Calculated properties

compound; space group; case; theory; remark; magnetic moment [μB/atom]; measured
V12Sn3P; Pmmm; -; DFT (r2SCAN); -; 0.0; -
CMn6Mo6; #227; -; DFT (r2SCAN); -; 0.4; -
Pd3V; #194; -; HISS; doubtful: the cells may be in different spin or electronic states, so their differences needn't come from the stated change; 0.6; -
L10 PtCo; P4/mmm; -; hybrid DFT (HSE06); not the ground state; 0.0; net moment 1.2 μB/atom
F6InNiTl2; #225; -; r2SCAN+U; -; 0.1; -
BiGaO7Y2; #74; -; DFT (r2SCAN); -; 0.0; -
Co2EuGe2; #139; -; hybrid DFT (HSE06); -; 1.4; -
Ba3NpO9Y2; #71; -; r2SCAN+U; -; 0.0; -
Cu2EuF8K; #97; -; r2SCAN+U; -; 0.7; -
CaCuMg30O32; #123; -; r2SCAN+U; -; 0.0; -
BaAgTe2; P21/c; -; DFT (r2SCAN); -; 0.0; -
FeGeMn2; #123; -; vdW-DF-cx; -; 1.5; -
Cu5PdTi2; #139; -; hybrid DFT (HSE06); -; 0.5; -
Co3Pt; #139; [001] axis strained uniaxially by -4.5%; DFT (PBEsol); -; 1.4; -
Sr2CoN2; I4/mmm; -; DFT (r2SCAN); -; 0.0; -
CrSn2O6; Pbcn; -; r2SCAN+U+rVV10; the magnetic order is undecided; 0.2; -